Computed values

[CAM-B3LYP] AgF₄K [I4/mcm, No. 140], O_F, 12.5% O (remark: doubtful): theoretical maximum bandgap in the neighbourhood of the Fermi energy = 6.339 eV
[hybrid DFT (HSE06)] KS₅Ta [P2₁/c, No. 14], neutral Sᵢ, 56-atom cell: theoretical maximum bandgap in the neighbourhood of the Fermi energy = 2.284 eV, theoretical electronic gap between occupied and empty levels = 2.284 eV
[hybrid DFT (HSE06)] LaN₂OTa [Fmm2, No. 42], S_N (4-fold site), 1 in 12: theoretical maximum bandgap in the neighbourhood of the Fermi energy = 1.375 eV, theoretical electronic gap between occupied and empty levels = 0.000 eV [observed: undoped LaN2OTa (perovskite): optical gap 2.0 eV (powder, from absorption onset wavelength, diffuse reflectance)]
[HSE06+D3(BJ)] ZrS3 [P21/m], Ge substituting for S (site 2 of 3), 1 in 24 (remark: doubtful): theoretical maximum bandgap in the neighbourhood of the Fermi energy = 0.877 eV [observed: undoped ZrS3 (P21/m): band gap 2.0 eV (roughly, at an unstated temperature)]
[r2SCAN+D3(BJ)-ATM] Ba₄BiI₅ [Immm, No. 71]: theoretical maximum bandgap in the neighbourhood of the Fermi energy = 1.520 eV, theoretical electronic gap between occupied and empty levels = 1.520 eV
[hybrid DFT (HSE06)] Cs5AuO2Se [P4/mmm], neutral Au-on-Se antisite, 36-atom cell: theoretical maximum bandgap in the neighbourhood of the Fermi energy = 1.703 eV, net μ_spin per cell = 1 Bohr magnetons, maximum local spin moment = 0.007 Bohr magnetons
[hybrid DFT (HSE06)] La3BiO3 [C2/m], Y substituting for La (site 1 of 3), 1 in 18: theoretical maximum bandgap in the neighbourhood of the Fermi energy = 1.079 eV, theoretical electronic gap between occupied and empty levels = 1.079 eV
[hybrid DFT (HSE06)] Na2H4AlO4Cl [P4/nmm], F substituting for O, 1 in 16: theoretical maximum bandgap in the neighbourhood of the Fermi energy = 5.986 eV, theoretical electronic gap between occupied and empty levels = 0.000 eV
[hybrid DFT (HSE06)] C₄HgMnN₄Se₄ [P1, No. 1], S_Se, 1 in 8 (remark: doubtful: it relaxed to a cell whose proportions differ from the given one's by over 8%): theoretical maximum bandgap in the neighbourhood of the Fermi energy = 3.420 eV, theoretical electronic gap between occupied and empty levels = 3.420 eV, net μ_spin per cell = 10 Bohr magnetons, maximum local spin moment = 4.256 Bohr magnetons
[hybrid DFT (HSE06)] K2PdSe2 [C2/m]: theoretical maximum bandgap in the neighbourhood of the Fermi energy = 1.649 eV, theoretical electronic gap between occupied and empty levels = 1.649 eV
[hybrid DFT (HSE06)] As₅B₆Sb [Pm, No. 6], Al_B (site 6 of 6), 1 in 24: theoretical maximum bandgap in the neighbourhood of the Fermi energy = 1.480 eV, theoretical electronic gap between occupied and empty levels = 1.480 eV
[DFT-PBEsol] Br₃CsLi₂ [P4̄m2, No. 115], Te_Br (4-fold site), 1 in 24: theoretical maximum bandgap in the neighbourhood of the Fermi energy = 3.054 eV, theoretical electronic gap between occupied and empty levels = 0.329 eV